Computed values

We ran r2SCAN shifted to the HSE06 gap on TlGeAsO6 (P312) and found that its static refractive index n(0) is 2.07, its ion-clamped dielectric constant is 4.29, its n(589 nm) is 2.15, its optical anisotropy Δn in the long-wavelength limit is 0.017, its refractive-index anisotropy at 589 nm is 0.040 and its energy at which direct absorption first reaches 1 per micrometre is 2.73 eV. When Sr$_{4}$N$_{2}$Br (R$\bar{3}$m) is calculated with r2SCAN+rVV10, the imaginary part of the interband dielectric function at 3 eV is 4.0 and the imaginary part of the interband dielectric function at 5 eV is 2.5. When Ti2V5Al (P4/mmm) is calculated with r2SCAN, the enthalpy of formation is -0.17 eV per atom. When TiNbSb (P4/nmm) is calculated with PBEsol, the lowest zone-center optical phonon frequency (negative if imaginary) is 102.2 1/cm. When TiBr$_{2}$F (Immm) is calculated with r2SCAN+U+rVV10 shifted to the HSE06 gap, the static refractive index n(0) is 1.96, the ion-clamped dielectric constant is 3.85, the n(589 nm) is 2.04, the optical anisotropy Δn in the long-wavelength limit is 0.326, the refractive-index anisotropy at 589 nm is 0.383 and the energy at which direct absorption first reaches 1 per micrometre is 3.48 eV. We ran r2SCAN on Sc4SnS2 (Cmcm) and found that its enthalpy of formation is -1.48 eV per atom. When K$_{2}$BaZn$_{2}$O$_{4}$ (C2/m) is calculated with r2SCAN shifted to the HSE06 gap, the static refractive index n(0) is 1.78, the ion-clamped dielectric constant is 3.17, the n(589 nm) is 1.82, the optical anisotropy Δn in the long-wavelength limit is 0.097, the refractive-index anisotropy at 589 nm is 0.107 and the Abbe's number is 24. When KTaO3 (Pm-3m) (+2% uniaxial strain along [111]) is calculated with DD-r2SCANH, the theoretical bandgap is 4.12 eV. Measurements on unstrained KTaO3 (Pm-3m) find a band gap of 3.6 eV (powder, diffuse reflectance absorption spectroscopy). When CaPd$_{3}$Pt$_{2}$ (P6/mmm) is calculated with r2SCAN, the Pd 4d PDOS per atom integrated over occupied states is 9.3, the occupied Pd 4d band center relative to the Fermi level is -2.82 eV, the Pt 5d PDOS per atom integrated over occupied states is 9.1 and the occupied Pt 5d band center relative to the Fermi level is -2.64 eV. We ran r2SCAN on RbKRh$_{2}$O$_{4}$ (P$\bar{6}$m2) and found that its m$_{e}$* in the ab plane is 1.8 mₑ and its electron effective mass along the c axis is 2.9 mₑ. We ran r2SCAN with HSE06 band edges on a chlorine-for-oxygen substitution in silver sulphite (P2$_{1}$/c) (4e site at (0.31, 0.69, 0.47), most favorable growth conditions for the defect) (remark: further charges may be stable) and found that its formation energy (charge +1, Fermi level at VBM) is 0.09 eV, its formation energy (charge 0, Fermi level at VBM) is 1.60 eV and its formation energy (charge -1, Fermi level at VBM) is 3.83 eV. When FrCuNpTe$_{3}$ (Cmcm) is calculated with r2SCAN+rVV10, the first-neighbor distance r(Cu–Te) is 2.61 Å, the first-neighbor distance r(Np–Te) is 3.01 Å and the first-neighbor distance r(Fr–Te) is 3.85 Å.